The first electron affinity of argon is not positive, as its atom forms no stable anion.

Vanadium has a first electron affinity of 0.53 eV.

What is the first electron affinity of fluorine? It is 3.40 eV.

Thallium has a first electron affinity of 0.32 eV.